Values from experiment

CsLaCdTe3 (Cmcm, 24 atoms per cell, 293 K, diffraction) | experimental | unit cell volume 942.8 Å³
Mn23C6 (D8_4, Fm-3m, 116 atoms per cell) | experimental | unit cell volume 1186 Å³
YbSn3 (AuCu3-type simple cubic, Pm-3m, 4 atoms per cell) | experimental | unit cell volume 102.5 Å³
EuS (NaCl type (B1), Fm-3m, Z = 4) | experimental | unit cell volume 211.4 Å³
NdSi2Ru2 (I4/mmm, Z = 2, diffraction) | experimental | unit cell volume 170 Å³
AlPO4 (berlinite, P3121, 18 atoms per cell) | experimental | unit cell volume 231.6 Å³
PuCo2 (Cu2Mg type, Fd-3m, Z = 8, Pu-rich limit, X-ray diffraction) | experimental | unit cell volume 355 Å³
MgF2 (P42/mnm, Z = 2, diffraction) | experimental | unit cell volume 65.23 Å³
MoSi2 (tetragonal, I4/mmm, Z = 2) | experimental | unit cell volume 80.81 Å³
V2Cu3H24O12F12 (P-1, 53 atoms per cell, 293 K, diffraction) | experimental | unit cell volume 463.2 Å³
Sr (γ, bcc, Im-3m, 2 atoms per cell) | experimental | unit cell volume 113.4 Å³
CaCuAs2O7 (P21/c, Z = 4, diffraction) | experimental | unit cell volume 570.8 Å³